Simulation summary

At the r2SCAN level, NiPt5Fe2 (space group I4/mmm) (-2.4% biaxial strain in the (001) plane) shows a cell parameter a of 5.348 Å, a unit-cell edge length c of 7.767 Å, a ρ_calc of 17.13 g/cm3, a nearest-neighbor distance averaged over all atoms of 2.674 Å, a shortest center-to-vertex distance in the Ni coordination polyhedron of 2.674 Å and a largest Ni–ligand distance in the first coordination shell of 2.710 Å.

At the PBEsol level, Bi3Ca5O (space group Fmmm) shows a cell parameter a of 11.70 Å, a length of lattice vector b of 11.77 Å and a unit-cell edge length c of 14.47 Å.

At the r2SCAN level, ZrRuTe (space group F-43m) (+0.8% uniaxial strain along [111]) shows a cell parameter a of 6.300 Å, a ρ_calc of 8.496 g/cm3, a nearest-neighbor distance averaged over all atoms of 2.723 Å, a shortest center-to-vertex distance in the Ru coordination polyhedron of 2.722 Å, a largest Ru–ligand distance in the first coordination shell of 2.746 Å and a ⟨ε_⊥⟩ of -0.249 %.

According to r2SCAN, Cr7Ir (space group I4/mmm) (remark: doubtful) has a cell parameter a of 4.180 Å, a unit-cell edge length c of 12.14 Å, a ρ_calc of 8.706 g/cm3 and a nearest-neighbor distance averaged over all atoms of 2.564 Å.

At the PBEsol level, AuBi3O6 (space group P2/m) shows a cell parameter a of 3.941 Å, a length of lattice vector b of 5.651 Å, a unit-cell edge length c of 6.957 Å, a ρ_calc of 10.02 g/cm3, a nearest-neighbor distance averaged over all atoms of 2.141 Å and a lattice parameter β (conventional cell) of 100.2 deg.

At the r2SCAN level, AlGa4As2Sb3 (space group Cm) shows a cell parameter a of 13.94 Å, a length of lattice vector b of 4.210 Å and a unit-cell edge length c of 10.32 Å.

According to r2SCAN, ScMn2Al5 (space group I4/mmm) (+1.6% biaxial strain in the (001) plane) has a cell parameter a of 4.039 Å, a unit-cell edge length c of 15.50 Å, a ρ_calc of 3.804 g/cm3, a nearest-neighbor distance averaged over all atoms of 2.661 Å, a shortest center-to-vertex distance in the Al coordination polyhedron of 2.596 Å and a largest Al–ligand distance in the first coordination shell of 2.929 Å.

At the r2SCAN level, B incorporated on the C sublattice in Zr3MgC2 (space group P63/mmc) (1 of 12 replaced) shows a cell parameter a of 3.352 Å, a unit-cell edge length c of 21.36 Å, a ⟨d_NN⟩ (dopant site, 6-fold coordination) of 2.373 Å and a ΔV_atom/V_atom of 0.802 %.

According to PBEsol, MgCu2Cl4 (space group Aem2) (pressure: 1.5 GPa) has a cell parameter a of 7.261 Å, a length of lattice vector b of 7.580 Å, a unit-cell edge length c of 10.37 Å, a ρ_calc of 3.413 g/cm3, a nearest-neighbor distance averaged over all atoms of 2.268 Å and a shortest center-to-vertex distance in the Mg coordination polyhedron of 2.320 Å.

According to PBEsol, SnPb6S3Se4 (space group Cm) has a cell parameter a of 18.48 Å, a length of lattice vector b of 4.238 Å, a unit-cell edge length c of 10.38 Å, a ρ_calc of 7.817 g/cm3, a nearest-neighbor distance averaged over all atoms of 2.960 Å and a lattice parameter β (conventional cell) of 112.0 deg.

According to r2SCAN, AlCu2S3 (space group Cm) has a cell parameter a of 6.466 Å, a length of lattice vector b of 11.15 Å, a unit-cell edge length c of 3.651 Å, a ρ_calc of 3.825 g/cm3, a nearest-neighbor distance averaged over all atoms of 2.256 Å and an average distance from Al to its 4 nearest neighbors of 2.267 Å.

According to r2SCAN, Pt5YAs (space group P4/mmm) has a cell parameter a of 4.077 Å and a unit-cell edge length c of 7.168 Å.

According to r2SCAN, GeSiC (space group I41md) has a cell parameter a of 3.397 Å, a unit-cell edge length c of 14.65 Å, a ρ_calc of 4.427 g/cm3 and a nearest-neighbor distance averaged over all atoms of 1.985 Å.

In the lab, C26H26S2 (P-1) shows a = 4.584, b = 9.223, c = 12.488 Å (single crystal, 120 K, single-crystal X-ray diffraction, on the paper's own axes). According to r²SCAN+D3(BJ), C26H26S2 (space group P-1) (pressure: 3 GPa) has a cell parameter a of 4.200 Å, a length of lattice vector b of 8.938 Å, a unit-cell edge length c of 11.55 Å, a ρ_calc of 1.595 g/cm3, a nearest-neighbor distance averaged over all atoms of 1.166 Å and a shortest center-to-vertex distance in the C coordination polyhedron of 1.078 Å.

According to r2SCAN, O incorporated on the P sublattice (site 2 of 3) in Al5P3AsSb (space group R3m) (1 of 12 replaced) has a cell parameter a of 3.975 Å, a unit-cell edge length c of 48.54 Å and a ΔV_atom/V_atom of -1.772 %.

According to r2SCAN, SnIn4O8 (space group C2/m) has a cell parameter a of 13.21 Å, a length of lattice vector b of 3.337 Å, a unit-cell edge length c of 10.35 Å, a ρ_calc of 6.268 g/cm3, a nearest-neighbor distance averaged over all atoms of 2.052 Å and a lattice parameter β (conventional cell) of 125.0 deg.

At the r²SCAN+D3(BJ) level, C12H12N2Te2 (space group P-1) shows a cell parameter a of 6.706 Å, a length of lattice vector b of 7.487 Å, a unit-cell edge length c of 7.691 Å, a ρ_calc of 2.310 g/cm3, a nearest-neighbor distance averaged over all atoms of 1.218 Å and a shortest center-to-vertex distance in the C coordination polyhedron of 1.082 Å.

According to r2SCAN, Sc incorporated on the Ta sublattice (site 1 of 3) in MoTa6C7 (space group C2/m) (1 of 18 replaced) has a cell parameter a of 10.45 Å, a length of lattice vector b of 3.145 Å, a unit-cell edge length c of 9.454 Å, a ⟨d_NN⟩ (dopant site, 6-fold coordination) of 2.258 Å and a ΔV_atom/V_atom of 0.273 %.

At the r2SCAN level, SnCr (space group P212121) shows a cell parameter a of 5.358 Å, a length of lattice vector b of 5.424 Å, a unit-cell edge length c of 5.455 Å, a ρ_calc of 7.153 g/cm3 and a nearest-neighbor distance averaged over all atoms of 2.767 Å.

At the rVV10 level, Cd incorporated on the Hg sublattice (site 1 of 2) in ZrHg3Se2Cl6 (space group P21/c) (1 of 6 replaced) shows a cell parameter a of 6.521 Å, a length of lattice vector b of 7.481 Å, a unit-cell edge length c of 13.59 Å, a ⟨d_NN⟩ (dopant site, 2-fold coordination) of 2.644 Å and a ΔV_atom/V_atom of -0.192 %.

At the r²SCAN+D3(BJ) level, a free-standing 2D crystal of HfSSe (two monolayers in the same orientation, selenium above sulfur) shows a cell parameter a of 3.685 Å, a nearest-neighbor distance averaged over all atoms of 2.579 Å, a vertical distance between the top and bottom atoms of 9.614 Å and a centre-to-centre interlayer spacing of 6.630 Å.

Experimentally, unstrained V2Zn3O8 (Cmce) has a density of 5000 kg/m³, or 5 g/cm³. At the HSE06 level, V2Zn3O8 (space group R-3m) (+2% (0001) biaxial strain) shows a cell parameter a of 6.137 Å, a unit-cell edge length c of 13.65 Å, a ρ_calc of 4.766 g/cm3, a nearest-neighbor distance averaged over all atoms of 1.787 Å, a shortest center-to-vertex distance in the Zn coordination polyhedron of 2.037 Å and a largest Zn–ligand distance in the first coordination shell of 2.198 Å.

Experiment gives Tl2TeI6 (P21/c) a = 7.765, b = 8.174, c = 13.756 Å (X-ray powder diffraction, on the paper's own axes). According to r²SCAN+D3, Tl2TeI6 (space group P21/c) has a cell parameter a of 7.757 Å, a length of lattice vector b of 8.381 Å, a unit-cell edge length c of 13.608 Å and a unit cell parameter beta of 124.07 deg.

At the PBE level, Ru5Cr3B2 (space group P4/mbm) shows a cell parameter a of 9.166 Å and a unit-cell edge length c of 2.889 Å.